| Formula | Space group | System | Functional | Remark | Result | measured |
|---|---|---|---|---|---|---|
| BaEr2NiO5 | Immm | - | r2SCAN+U | - | 2p orbital population per O atom (occupied states) 5.1; barycentre of the filled part of the O 2p band referenced to the valence band edge Ev -2.56 eV | - |
| ErAgTe2 | P-42_1m, No. 113 | - | r2SCAN+rVV10 | - | conduction-band density-of-states effective mass 0.78 m_e; effective density of states at the conduction band edge at 300 K 1.7e+19 per cm³; gap to the next-higher conduction band 0.03 eV; hole effective mass mh* 0.43 m_e; hole density-of-states effective mass 0.42 m_e; effective density of states in the valence band at 300 K 6.7e+18 per cm³ | - |
| Ti3P2S8 | P-3m1, No. 164 | - | r2SCAN+rVV10 | - | electric field gradient Vzz at Ti -2.49 ×10²¹ V/m²; Ti-site field-gradient asymmetry parameter 0.85; modulus of the titanium nuclear quadrupole coupling e²Qq/h 14.9 MHz; maximum titanium nuclear quadrupole resonance (NQR) frequency 2.94 MHz; electric field gradient Vzz at P -6.92 ×10²¹ V/m²; P-site field-gradient asymmetry parameter 0.00 | - |
| PbTe3 | I4/mmm, No. 139 | - | r2SCAN+rVV10 | - | imaginary part of the interband dielectric function at 0.5 eV 26; imaginary part of the interband dielectric function at 0.75 eV 33; imaginary part of the interband dielectric function at 1 eV 12; imaginary part of the interband dielectric function at 1.25 eV 9.0; imaginary part of the interband dielectric function at 1.5 eV 8.4; imaginary part of the interband dielectric function at 2 eV 29 | - |
| YNbO4 | P2/c, No. 13 | chlorine interstitial defect (Cl_i) | r2SCAN, against HSE06's band edges | - | donor depth below Ec 2.73 eV; acceptor level above the VBM 2.24 eV; ionization energy of the deepest defect level, measured from the nearer band edge 2.24 eV | - |
| Cs2K2CdAs2 | R-3m, No. 166 | - | r2SCAN+rVV10 | - | electric field gradient Vzz at Cs -0.52 ×10²¹ V/m²; Cs-site field-gradient asymmetry parameter 0.00; modulus of the cesium nuclear quadrupole coupling e²Qq/h 0.043 MHz; maximum cesium nuclear quadrupole resonance (NQR) frequency 0.009 MHz; electric field gradient Vzz at K 3.10 ×10²¹ V/m²; K-site field-gradient asymmetry parameter 0.00 | - |
| MnNi4Zn | C2/m, No. 12 | - | r2SCAN | - | average net Bader charge per Mn atom 0.65 e; average net Bader charge per Ni atom -0.21 e; average net Bader charge per Zn atom 0.18 e | - |
| RaNi2(AsO4)2 | R-3, No. 148 | - | r2SCAN+U | - | conduction-band density-of-states effective mass 0.40 m_e; effective density of states at the conduction band edge at 300 K 6.5e+18 per cm³; spacing of the two lowest conduction bands in the spin channel of the CBM 0.56 eV; hole effective mass mh* 7.0 m_e; hole density-of-states effective mass 6.3 m_e; effective density of states in the valence band at 300 K 3.9e+20 per cm³ | - |
| Ca4Ag3Bi8 | P-4m2 | - | r2SCAN+rVV10 | - | density of states at the Fermi level with spin-orbit coupling 0.60 per eV per atom | - |
| Nb6PtAg | Pm-3, No. 200 | - | r2SCAN | - | L* value 84; color coordinate a* 0.00; CIELAB b* -1; chroma C* 1 | - |
| POBr2F | Pnma | - | HSE06+D3 | - | calculated minimum direct energy gap 5.48 eV; mass density 2.94 g/cm^3; energy relative to the most stable decomposition products 27 meV per atom | - |
| RbDyCdBr6 | P-31c, No. 163 | - | r2SCAN+rVV10 | - | formation enthalpy -1.7 eV per atom | - |
| Zn3TeO6 | R3, No. 146 | - | r2SCAN | - | volume per atom 11 Å³ per atom | Zn3TeO6 (C2/c): volume = 11.32 Å³/atom (293 K, diffraction) |
| KOsH2Br8 | P-1, No. 2 | 189Os Mössbauer parameters | r2SCAN+rVV10 | - | Os IS (vs. 189Ir source) 0.34 mm/s | - |
| TiMn2 | Cmcm, No. 63 | double counting: fixed, bands: pbesol, kelvin: 600 | PBEsol+DMFT at 600 K with a fixed double counting | - | share of the density of states projected onto magnetic ions at the poorer gap edge in dynamical mean-field theory (0 if there is no gap or a wide band sets it) 0.00 % | - |
| RbZn4(BO3)3 | P2/c, No. 13 | conduction electrons | HSE06 + SOC | - | maximum PF/τ at 300 K 2.9 ×10¹⁰ W/(m K² s); maximum PF/τ at 600 K 8.2 ×10¹⁰ W/(m K² s); maximum PF/τ at 900 K 14 ×10¹⁰ W/(m K² s) | - |
| Ti(0001)/LiF(001) | - | - | r2SCAN+rVV10 | this method failed a lab check: a work of adhesion's change between two substrates | reversible work per unit area to separate the interface into two free surfaces 0.470 J/m²; effective work of adhesion min(W_sep, 2γ_metal) 0.475 J/m²; contact angle θ 143 deg | - |
| Cu2Al2TeSe3 | C2, No. 5 | - | r2SCAN | - | mass density 4.93 g/cm^3; energy relative to the most stable decomposition products 16 meV per atom; E_coh per atom 3.76 eV per atom | - |
| ScWN3 | P2_1/m, No. 11 | nitrogen interstitial (N_i), in equilibrium with the phases into which the crystal would decompose | r2SCAN with HSE06 band edges | further charges may be stable | formation energy in the +3 charge state with the Fermi level at the valence band maximum -1.31 eV; formation energy in the +2 charge state with the Fermi level at the valence band maximum -0.20 eV; formation energy in the +1 charge state with the Fermi level at the valence band maximum 0.70 eV; formation energy in the 0 charge state with the Fermi level at the valence band maximum 2.21 eV; formation energy in the -1 charge state with the Fermi level at the valence band maximum 4.49 eV; formation energy in the -2 charge state with the Fermi level at the valence band maximum 7.62 eV | - |
| rock-salt NaF | Fm-3m, No. 225 | +1.5% biaxial strain in the (111) plane | HSE06+BSE | - | lowest direct exciton binding energy 1.821 eV; E_opt (first bright exciton) 6.658 eV; RI at 589 nm (incl. excitons) 1.417 | unstrained NaF (Fm-3m): exciton binding energy = 0.8 eV; unstrained NaF (NaCl structure, Fm-3m): refractive index = 1.3258 (at 589 nm, 298 K) |
| Fe0.75Co0.25Pt | P4/mmm, No. 123 | statistically disordered mixed crystal | r2SCAN | - | volume per atom 14 Å³ per atom | - |
| CaPbTe2 | R-3m, No. 166 | - | rMS-RPBEl | - | formation enthalpy -1.0 eV per atom | - |
| ScHf2CuAu2Zn3 | Amm2, No. 38 | - | r2SCAN | - | electric field gradient Vzz at Cu 2.30 ×10²¹ V/m²; Cu-site field-gradient asymmetry parameter 0.40; modulus of the copper nuclear quadrupole coupling e²Qq/h 12.3 MHz; maximum copper nuclear quadrupole resonance (NQR) frequency 6.28 MHz | - |
| β-Ga2O3 | C2/m | Li on Ga's site next to S on O's site | r2SCAN | - | lowest obtained energy ΔE_min at 3.3 Å defect spacing and charge -2, measured from the closest-pair configuration 0.37 eV; lowest obtained energy ΔE_min at 3.55 Å defect spacing and charge -2, measured from the closest-pair configuration 0.36 eV; lowest obtained energy ΔE_min at 4.29 Å defect spacing and charge -2, measured from the closest-pair configuration 0.45 eV; lowest obtained energy ΔE_min at 4.49 Å defect spacing and charge -2, measured from the closest-pair configuration 0.36 eV | - |
| GaIrS3 | P21/m | - | r2SCAN+rVV10 | - | one-dimensional r.m.s. amplitude of vibration of gallium atoms at 298 K 0.100 Å; one-dimensional r.m.s. amplitude of vibration of iridium atoms at 298 K 0.068 Å; one-dimensional r.m.s. amplitude of vibration of sulfur atoms at 298 K 0.084 Å | - |
| Ni5Zn2GaB2 | P4/mbm, No. 127 | - | r2SCAN | - | formation enthalpy -0.3 eV per atom | - |
| Al7PSb6 | I-4m2, No. 119 | - | r2SCAN | - | stiffness matrix element C13 43.20 GPa; stiffness matrix element C33 90.00 GPa; stiffness matrix element C44 43.11 GPa; Poisson's ratio (Voigt–Reuss–Hill average) 0.257; empirically predicted hardness HV 5.180 GPa; vL (polycrystal) 5.110 km/s | - |
| Ti4Ta2Ge5 | Ibam, No. 72 | - | r2SCAN | - | abs. cross section per particle volume (small sphere in water, 400–700 nm) 13 μm²/μm³; abs. cross section per particle volume (small sphere in water, 700–1350 nm) 4.9 μm²/μm³ | - |
| Li6Ni2CuN3 | R-3 | double counting: fixed, bands: r2scan, kelvin: 600 | r2SCAN+DMFT at 600 K with a fixed double counting, paramagnetic | - | calculated paramagnetic-phase band gap from dynamical mean-field theory 0.0 eV; DMFT long-time local moment along one axis in the paramagnetic state, maximum over sites 0.45 μ_B | - |
| InAlCl6 | C2 | +1% biaxial strain in the (001) plane | HSE06+D3 | - | calculated energy band gap 5.2 eV | - |
| SrCuInSe3 | P2_1/m, No. 11 | - | r2SCAN+rVV10 | without LO-TO splitting | highest phonon wavenumber at q = 0 (without LO–TO splitting) 204 cm⁻¹ | - |
| BaTe(100) [Fm-3m]/Ca3SnO(100) [Pm-3m] | - | - | r2SCAN+rVV10 | - | work per unit area to separate the interface into two free surfaces 0.648 J/m²; smallest cross-interface atomic separation 2.69 Å; interface dipole (ID) 0.517 eV | - |